tetragonal Ni5Te4 (I4/m) was studied in r²SCAN, where its shear elastic modulus equals 24.5 GPa, its modulus of elasticity equals 66.0 GPa, its negative ratio of transverse to axial strain equals 0.35, its density equals 8.15 g/cc, its bulk modulus under hydrostatic loading equals 71.7 GPa and its universal elastic anisotropy (A_U) equals 1.0.

Within r²SCAN, cubic Y3GaC (Pm-3m) is found to have a shear elastic modulus of 71 GPa and a modulus of elasticity of 167 GPa.

Ti6Ge2Si (P-62m) was studied in r²SCAN, where its shear elastic modulus equals 83.7 GPa, its modulus of elasticity equals 210 GPa, its negative ratio of transverse to axial strain equals 0.25, its density equals 5.29 g/cc, its bulk modulus under hydrostatic loading equals 141 GPa and its universal elastic anisotropy (A_U) equals 0.29.

Within r2SCAN+rVV10, monoclinic RbAgAu2S2 (C2/m) is found to have a shear elastic modulus of 9.0 GPa, a modulus of elasticity of 23.5 GPa, a negative ratio of transverse to axial strain of 0.31, a density of 6.84 g/cc, a bulk modulus under hydrostatic loading of 18.2 GPa and a universal elastic anisotropy (A_U) of 2.3.

hexagonal Zr7Co3 (P63mc) was studied in r²SCAN, where its shear elastic modulus equals 32 GPa and its modulus of elasticity equals 89 GPa.

orthorhombic Ca2Ru2O7 (Ima2) was studied in r²SCAN, where its shear elastic modulus equals 88.0 GPa, its modulus of elasticity equals 223 GPa, its negative ratio of transverse to axial strain equals 0.27, its density equals 4.91 g/cc, its bulk modulus under hydrostatic loading equals 156 GPa and its universal elastic anisotropy (A_U) equals 0.17.

Within r²SCAN, MgTi2S4 (C2/m) is found to have a shear elastic modulus of 45.2 GPa, a modulus of elasticity of 112 GPa, a negative ratio of transverse to axial strain of 0.24, a density of 3.21 g/cc, a bulk modulus under hydrostatic loading of 73.0 GPa and a universal elastic anisotropy (A_U) of 0.24.

CoPt4 (I4/mmm) was studied in r²SCAN, where its shear elastic modulus equals 84 GPa and its modulus of elasticity equals 226 GPa.

Within r2SCAN+rVV10, monoclinic Cr3MoSe8 (Pm) is found to have a shear elastic modulus of 25.0 GPa, a modulus of elasticity of 62.3 GPa, a negative ratio of transverse to axial strain of 0.24, a density of 6.04 g/cc, a bulk modulus under hydrostatic loading of 32.9 GPa and a universal elastic anisotropy (A_U) of 3.4.

orthorhombic ordered Mg0.75Cd0.25Se (Pmn21) was studied in r2SCAN+rVV10, where its shear elastic modulus equals 16 GPa and its modulus of elasticity equals 43 GPa.

Within r²SCAN, δ-gallium oxide is found to have a shear elastic modulus of 95.2 GPa, a modulus of elasticity of 249 GPa, a negative ratio of transverse to axial strain of 0.31, a density of 6.26 g/cc, a bulk modulus under hydrostatic loading of 213 GPa and a universal elastic anisotropy (A_U) of 0.13. As measured, Ga2O3 (C2/m) has a shear modulus of 79.9 GPa (single crystal, resonant ultrasound spectroscopy). As measured, Ga2O3 (α, R-3c) has a density of 6.44 g/cm³ (X-ray density). As measured, Ga2O3 (β, C2/m) has a Young's modulus of 228 GPa (single crystal), a Poisson's ratio of 0.295 (Voigt average from measured single-crystal stiffnesses) and a bulk modulus of 202 GPa.

tetragonal CuZn2SnSe4 (I-42m) was studied in r2SCAN+rVV10, where its shear elastic modulus equals 11.2 GPa, its modulus of elasticity equals 31.5 GPa, its negative ratio of transverse to axial strain equals 0.41, its density equals 5.41 g/cc, its bulk modulus under hydrostatic loading equals 60.0 GPa and its universal elastic anisotropy (A_U) equals 0.08.

Within r²SCAN, rhombohedral In6MoO12 (R-3) is found to have a shear elastic modulus of 68 GPa and a modulus of elasticity of 179 GPa.

Within r²SCAN, rhombohedral CaGe(BO3)2 (R-3) is found to have a shear elastic modulus of 75.2 GPa, a modulus of elasticity of 192 GPa, a negative ratio of transverse to axial strain of 0.28, a density of 3.82 g/cc, a bulk modulus under hydrostatic loading of 134 GPa and a universal elastic anisotropy (A_U) of 1.7.

trigonal Sr3Fe2TeO9 (P-3m1) was studied in r2SCAN+U, where its shear elastic modulus equals 78.5 GPa, its modulus of elasticity equals 201 GPa, its negative ratio of transverse to axial strain equals 0.28, its density equals 5.78 g/cc, its bulk modulus under hydrostatic loading equals 151 GPa and its universal elastic anisotropy (A_U) equals 0.41.

monoclinic Nd4Mg3Co2 (P2/m) was studied in r²SCAN, where its shear elastic modulus equals 19 GPa and its modulus of elasticity equals 50 GPa.